Computed values

When LaZn in Pm-3m (at 4 GPa) is calculated with DFT-r2SCAN, the density of states within about 0.2 eV of the Fermi level is 0.932 states/eV per atom and the mean Fermi velocity is 4.548 10⁵ m/s.
When Li₂GeWO₆ in C2 is calculated with DFT-r2SCAN, the volume is 10.7 Å³/atom.
When K2CN2 in C2/m is calculated with DFT-HSE06, the computed least direct gap is 4.61 eV.
When HfTiNi2Sn2 in P-4m2 is calculated with DFT-PBE (remark: doubtful: it includes the strain energy of another functional's geometry), the energy of mixing from HfNiSn and TiNiSn in the F-43m structure is 10.23 meV/atom.
We ran DFT-PBEsol on Al₂InAs₃ in Imm2 and found that its density is 4.444 g/cm³, its mean distance to the nearest neighbour is 2.482 Å, its lattice constant a is 4.108 Å, its lattice constant b is 12.32 Å, its lattice constant c is 5.812 Å and its mean distance from the In site to its 4 nearest neighbours is 2.623 Å.
When Al₃GaN₄ in R3̄m is calculated with SCAN, the computed smallest direct gap is 4.503 eV. In experiments on Al0.75Ga0.25N (alloy, wurtzite, P63mc), the band gap is 5.25 eV (film, 300 K, deep-UV photoluminescence).
We ran r2SCAN+rVV10 on FeY₂Br₂ in R3̄m (no spin) and found that its density is 5.12 g/cm³, its cohesive energy is 4.12 eV/atom and its states at Fermi level is 1.24 per eV per atom.
When Ga₆Pt₆NiSc₄ in Im3̄m is calculated with DFT-r2SCAN, the density is 11.09 g/cm³, the energy above competing phases is 37 meV/atom, the cohesive energy is 5.23 eV/atom and the states at Fermi level is 0.28 per eV per atom.
When the (001) facet of Pb₃S₂Se in Immm (19.0 Å film) is calculated with DFT (LDA) (remark: doubtful: it includes the strain energy of another functional's geometry), the surface energy is 0.69 J/m2.
We ran DFT-r2SCAN on Ag₂GdLi₇ in C2/m and found that its density is 3.52 g/cm³, its energy above competing phases is 36 meV/atom, its cohesive energy is 2.14 eV/atom and its states at Fermi level is 0.47 per eV per atom.
When MgPbF₆ in R3̄ is calculated with DFT-PBE, the formation energy is -2.51 eV/atom.
We ran r2SCAN+U on LiCoV2O7 in C2 and found that its density is 3.83 g/cm³ and its energy above competing phases is 26 meV/atom.
We ran r2SCAN+U on MoCrO₄ in Cmmm and found that its largest atomic moment is 2.43 μB, its magnetisation is 0.73 T and its lead of parallel spins over the best other order is 15 meV per magnetic atom.
When AuPbSb in P63mc is calculated with DFT-r2SCAN, the phonon-limited resistivity at 300 K along the best direction in r2SCAN is 58.06 μΩ cm.
We ran r2SCAN+U on NbCoBa₂O₆ in C2/m and found that its largest atomic moment is 3.01 μB, its magnetisation is 0.00 T and its lead of parallel spins over the best other order is -3 meV per magnetic atom.
When Li14Ba2Pt3 in R32 is calculated with DFT-r2SCAN, the density is 4.22 g/cm³, the cohesive energy is 2.53 eV/atom and the states at Fermi level is 0.33 per eV per atom.
We ran r2SCAN+U on Zn2Fe(PO4)2 in P-3 and found that its density is 3.97 g/cm³ and its energy above competing phases is 5 meV/atom.
When V_O× (site 1 of 4) in YLaH₂O₄ in Pm (32-atom cell) is calculated with DFT-PBEsol, the mean outward shift of the defect site's first shell of neighbours is 0.071 Å and the largest shift of a host atom is 0.368 Å.
We ran DFT-r2SCAN on Cr₂SeS in C2 and found that its largest atomic moment is 3.35 μB, its magnetisation is 0.00 T and its lead of parallel spins over the best other order is -54 meV per magnetic atom.
When hafnium ditelluride in P3̄m1 is calculated with PBE+D3(BJ), the lattice constant a is 3.882 Å, the lattice constant c is 6.559 Å, the density is 8.411 g/cm³, the mean distance to the nearest neighbour is 2.870 Å, the shortest distance from Hf to its first shell of neighbours is 2.870 Å and the longest distance from Hf to its first shell of neighbours is 2.870 Å. As measured, it has a = 3.951, c = 6.658 Å.
We ran DFT-HSE06 on stishovite (silicon dioxide) and found that its computed least direct gap is 7.77 eV and its density is 4.29 g/cm³. In the lab, it shows an optical gap of 8.75 eV (single crystal, 290 K, optical absorption threshold) and a density of 4.28 g/cm³ (stishovite, 298 K, crystallographic).
We ran DFT-PBE on Li4CuAlS4 in P21 and found that its volume is 16.5 Å³/atom.
When spinel cadmium indium sulfide is calculated with DFT-PBE, the electron effective mass is 0.11 m_e. Experiment gives it an electron mass of 0.18 m_e.
We ran MS2 on rock salt calcium selenide (at 1 GPa) and found that its volume is 25.7 Å³/atom.
When Ni5InP in P4/mmm is calculated with PBEsol with the coupling to phonons, the Sommerfeld coefficient γ is 3.77 mJ/(mol K²).
We ran r2SCAN+rVV10 on cesium chromium trichloride in Pm3̄m and found that its density is 3.86 g/cm³, its energy above competing phases is -11 meV/atom, its cohesive energy is 3.58 eV/atom and its states at Fermi level is 0.18 per eV per atom.
We ran r2SCAN+U on CoBa₄O₅ in P4mm and found that its density is 6.07 g/cm³ and its energy above competing phases is 56 meV/atom.
We ran r2SCAN+rVV10 on Tl₂ICl in Fm3̄m and found that its lowest optical vibration is 39 cm⁻¹ and its highest vibration at Γ, with the longitudinal shift is 126 cm⁻¹.
We ran DFT-PBE on CaF2-type nickel disilicide (-2.25% uniaxial strain along [001]) and found that its resistivity times mean free path, ρλ (in the basal plane) is 12.29 10⁻¹⁶ Ω m², its resistivity times mean free path, ρλ (along c) is 13.50 10⁻¹⁶ Ω m², its energy relative to the unstrained cell is 1.146 meV/atom and its uniaxial stress, positive in tension is -1.357 GPa.
We ran HSE06@PBE on a 2D form of PtPdTeSeS₂ (remark: doubtful) and found that its ionization potential is 5.66 eV.
When Sr2Mg2CuP3 in P63/mmc is calculated with DFT-r2SCAN, the hole mass in the heaviest direction is 19.317 mₑ, the holes' distance to the next band at their edge is 0.00 eV and the complexity factor of the electrons is 6.0.
When (HClO)(Cl₂)·H₂O in Cm is calculated with rev-vdW-DF2, the formation energy is -0.57 eV/atom.